Calculated properties

HSE06 with spin–orbit coupling run on In0.25Ga0.75Sb/InAs0.8125Sb0.1875 on InAs(001) finished: electron barrier from the first layer into the second = -0.760 eV, hole barrier from the first layer into the second = 0.461 eV, theoretical first layer's gap = 0.411 eV, theoretical second layer's gap = 0.112 eV
r²SCAN run on Pd5Bi4 (I4/m) finished: plasma frequency = 3.73 eV, rms Fermi velocity = 4.85 ×10⁵ m/s, resistivity times mean free path = 19.3 ×10⁻¹⁶ Ω m², lowest plasma frequency = 3.50 eV, highest plasma frequency = 4.14 eV, resistivity times mean free path along best axis = 16.4 ×10⁻¹⁶ Ω m²
r²SCAN run on YNiZnSi2 (I-4m2) (remark: metallic, and in good metals electrons carry most of the heat) finished: electronic thermal conductivity by Wiedemann Franz at 300 K = 60 W/(m K), bulk over shear modulus = 1.58, longitudinal sound speed = 6.36 km/s, transverse sound speed = 3.73 km/s, mean sound speed = 4.14 km/s, Debye temperature = 492 K, minimum lattice thermal conductivity = 1.2 W/(m K)
r2SCAN+rVV10 run on PbHg2S2I2 (P4/mbm) finished: field gradient Vzz (Pb) = -9.75 ×10²¹ V/m², field gradient Vzz (S) = -11.2 ×10²¹ V/m², field gradient's asymmetry (S) = 0.51, quadrupole coupling size (S) = 18.7 MHz, highest NQR line (S) = 9.77 MHz
r2SCAN shifted to the HSE06 gap run on BaCa6O(AsO4)4 (R-3m) finished: refractive index at 589 nm (across c) = 1.78, refractive index at 589 nm (along c) = 1.76
r2SCAN+rVV10 with HSE06 band edges run on GaF3(10-14)/BaSnF6(01-12) heterojunction finished: valence offset (film less substrate) = -0.479 eV, conduction offset (film less substrate) = -0.468 eV
r²SCAN run on EuPo (Fm-3m) finished: volume = 38.1 Å³ per atom; vs experiment: volume 37.93 Å³/atom (diffraction)
r2SCAN+rVV10 run on I41/amd Sn(101) on P213 PdGa(111) finished: work of separation = 2.20 J/m², shortest distance across = 2.62 Å
r²SCAN run on NdMgNi4H7 (F-43m) finished: reflectance (450 nm) = 33 %, reflectance (550 nm) = 32 %, reflectance (633 nm) = 43 %, reflectance (650 nm) = 44 %
r2SCAN+U run on MnRh2O4 (Fd-3m) finished: bulk over shear modulus = 3.74, longitudinal sound speed = 6.19 km/s, transverse sound speed = 2.75 km/s, mean sound speed = 3.10 km/s, Debye temperature = 409 K, minimum lattice thermal conductivity = 1.3 W/(m K)
r2SCAN+rVV10 run on monoclinic Ga2O3(100) on SrAl4O7(100) finished: work of separation = 0.78 J/m², shortest distance across = 1.94 Å, interface dipole = 1.03 eV
HSE06 run on chalcopyrite ZnSiAs2, biaxially strained by -3.6% in the (110) plane, cell otherwise fixed finished: theoretical band gap = 1.42 eV; vs experiment: unstrained ZnSiAs2 (chalcopyrite, I-42d): band gap 1.7 eV (300 K, direct)